Calculated properties

r2SCAN meta-GGA predicts that SrLaAgZn in F-43m has a color coordinate L* of 82, an a* of -15, a colour coordinate b* of 20 and a C* of 25.
r2SCAN meta-GGA predicts that monoclinic Er5S7 in C2/m has a small-sphere absorption in water over the 400–700 nm range of 2.8 μm²/μm³ and a small-sphere absorption in water over the 700–1350 nm range of 11 μm²/μm³.
BEEF-vdW gives alpha-Na2B4O7 in P-1 an average volume per atom of 11.7 Å^3/atom. Measurements on it find a volume of 11.34 Å³/atom (298 K, diffraction).
r2SCAN meta-GGA predicts that Ba2Sr6RhPt in Fm-3m has a Js of 0.041 T and a spin polarization ratio at the Fermi level of -51 %.
r2SCAN meta-GGA predicts that WRu4Ga3 in R-3m has a tungsten electric field gradient (Vzz) of -0.82 ×10²¹ V/m² and an EFG asymmetry (W) of 0.00.
r2SCAN with HSE06 band edges gives La on V's site in LaV2O6(IO3) in Pbcm (site 4c at 0.47 0.25 0) a full width at half maximum of the emission band at 300 K for electron capture at charge -1 of 0.48 eV.
r2SCAN meta-GGA gives SrMg2AuGa in I4mm a ρ × λ (worst axis) of 12.5 ×10⁻¹⁶ Ω m².
r2SCAN meta-GGA predicts that monoclinic LaBiO4 in P21/c has a hole effective mass mh* at 4° to the [101] axis of 2.3 m₀, a b-axis hole effective mass of 3.1 m₀ and a hole effective mass mh* at 4° to the [10−1] axis of 11 m₀.
r2SCAN meta-GGA gives BaCaGe3 in Cmcm a Ca quadrupolar coupling magnitude of 0.147 MHz and a max. NQR freq. (Ca) of 0.031 MHz.
HSE06 hybrid DFT predicts that orthorhombic CuGeO3 in Pmma (remark: in its own antiferromagnetic order) has a magnetic moment of 0.00 Bohr magnetons per atom.
HSE06 hybrid DFT predicts that monoclinic Sr2Ti4O9F2 in C2/m has a calculated Eg of 4.24 eV.
r2SCAN and r2SCAN+rVV10 gives cristobalite-like GeSe2 in I-42d (remark: signs depend on the cell's orientation) an ionic part of the EO coefficient r41 of -2.35 pm/V and an ionic part of the EO coefficient r63 of -0.57 pm/V.
r2SCAN+rVV10 predicts that orthorhombic SiNCl in Pca21 has a density-of-states mass md* for holes of 3.9 m₀, a NV (300 K) of 2e+20 cm⁻³ and an energy spacing of the two uppermost valence bands of 0.12 eV.
r2SCAN meta-GGA predicts that the 189Os Mössbauer resonance in double perovskite Ca2ScOsO6 has an isomer shift δ at the Os site referred to the iridium-189 source of -0.13 mm/s.
HSE06 hybrid DFT gives PtRh4Ti5 in P4/mmm a lowest ω_opt(Γ) (< 0 if imaginary) of 48.88 cm-1.
r2SCAN meta-GGA predicts that trigonal TaNbInC in P-3m1 has a bulk modulus B of 179 GPa.
r2SCAN meta-GGA predicts that tetragonal SrAu3Ge in I4mm has a strontium electric field gradient (Vzz) of -1.77 ×10²¹ V/m², an EFG asymmetry (Sr) of 0.00, a Sr quadrupolar coupling magnitude of 13.0 MHz, a max. NQR freq. (Sr) of 2.17 MHz, a germanium electric field gradient (Vzz) of 0.86 ×10²¹ V/m² and an EFG asymmetry (Ge) of 0.00.
r2SCAN+U shifted to the HSE06 gap gives Ra2UTiO6 in I4/mmm a calculated excess of the optical onset over the energy gap of 0.07 eV, a photon energy at which the direct absorption coefficient reaches 10 μm⁻¹ of 2.69 eV, an α_direct at λ = 589 nm of 0.00 per μm and an ideal solar cell efficiency for a 0.5 μm thick absorber with direct absorption only of 14.8 %.
OFR2 gives orthorhombic Cr2O in Pbcn (in the unit cell of Cr2N) an electronic density of states near the Fermi level (within about 0.4 eV) of 1.131 states/eV per atom.
r2SCAN meta-GGA gives a (111) slab of cubic SrPtGe in P213 (Pt termination above 3 Ge) a vacuum work function of 4.05 eV.
r2SCAN meta-GGA predicts that tetragonal Sr2CoPtN in P4/mmm has a number of 3d electrons per cobalt atom in filled states of 7.7, a centroid of the occupied Co 3d PDOS (EF = 0) of -2.01 eV, a number of 5d electrons per platinum atom in filled states of 9.6, a centroid of the occupied Pt 5d PDOS (EF = 0) of -2.06 eV, a number of 2p electrons per nitrogen atom in filled states of 4.5 and a centroid of the occupied N 2p PDOS (EF = 0) of -3.75 eV.
DFT-LDA gives Ag3AuAl4 in P4/mmm an electronic density of states near the Fermi level (within about 0.2 eV) of 0.273 states/eV per atom.
r2SCAN meta-GGA predicts that Ti5Co6Al in Immm has an aluminum electric field gradient (Vzz) of -0.36 ×10²¹ V/m², an EFG asymmetry (Al) of 0.60, an Al quadrupolar coupling magnitude of 1.27 MHz and a max. NQR freq. (Al) of 0.361 MHz.
HSE06 hybrid DFT predicts that Ti on Mg's site next to a vacancy of O in MgO in Fm-3m has an association energy for (Ti_{Mg}–V_{O})^••• formed from Ti_{Mg}^•• + V_{O}^• (positive means attraction) of -0.94 eV, an association energy for (Ti_{Mg}–V_{O})^•• formed from Ti_{Mg}^• + V_{O}^• (positive means attraction) of -0.37 eV, an association energy for (Ti_{Mg}–V_{O})^• formed from Ti_{Mg}^• + V_{O}^× (positive means attraction) of 0.25 eV, an association energy for (Ti_{Mg}–V_{O})^× formed from Ti_{Mg}^× + V_{O}^× (positive means attraction) of 0.59 eV and an association energy for (Ti_{Mg}–V_{O})′ formed from Ti_{Mg}^× + V_{O}^× + e⁻ (positive means attraction) of 0.85 eV.
r2SCAN+U+rVV10 gives monoclinic Li4VI6F in Cm a number of 3d electrons per vanadium atom in filled states of 3.5, a V 3d-band center vs. VBM (occupied states) of -1.62 eV, a number of 5p electrons per iodine atom in filled states of 5.5, an I 5p-band center vs. VBM (occupied states) of -1.56 eV, a number of 2p electrons per fluorine atom in filled states of 5.9 and a F 2p-band center vs. VBM (occupied states) of -5.05 eV.
r2SCAN meta-GGA gives monoclinic Cu2HgSnTeS3 in Cm a shear modulus μ of 23 GPa and a Young modulus of 61 GPa.
r2SCAN meta-GGA gives tetragonal NiPdPt4 in P4/mmm (remark: metallic, and in good metals electrons carry most of the heat) a bulk modulus divided by modulus of rigidity of 2.97, a compressional wave velocity of 4.41 km/s, a shear wave velocity of 2.13 km/s, an average acoustic velocity of 2.39 km/s, a Debye temperature (ΘD) of 292 K and a κ_min of 0.81 W m-1 K-1.
r2SCAN+U predicts that lukechangite Na3Ce2(CO3)4F has a DOS effective mass md* of the conduction band of 14 m₀, a CB effective density of states at 300 K of 1.3e+21 cm⁻³, a splitting between the lowest CB and the next like-spin CB of 0.00 eV, a ΔE from CBM to opposite-spin CBM of 0.89 eV, a density-of-states mass md* for holes of 27 m₀ and a NV (300 K) of 3.6e+21 cm⁻³.
r2SCAN meta-GGA predicts that a (111) slab of cubic LaIn3 in Pm-3m (remark: on (111), next to In and La) has a H2 dissociation barrier relative to the adsorbed molecule at the r2SCAN level of 0.55 eV, a H2 dissociation barrier starting from the gas-phase molecule at the r2SCAN level of 0.374 eV, a r2SCAN energy of H2 fragments coadsorbed on neighboring sites of 0.04 eV and an energy of the H2 dissociation transition state with the r2SCAN functional of 0.37 eV.
r2SCAN+rVV10 gives rhombohedral Ca4HfP2Se3 in R-3m a magnetic moment of 0.00 Bohr magnetons per atom.
DFT (PBEsol) predicts that In4S5Te in C2/m has a lowest ω_opt(Γ) (< 0 if imaginary) of -44.69 cm-1.
r2SCAN+rVV10 gives monoclinic C14H18O8 in P21 a distance to the convex hull of 204 meV/atom, a cohesion energy of 4.77 eV per atom and a mass density of 1.46 g/cm3.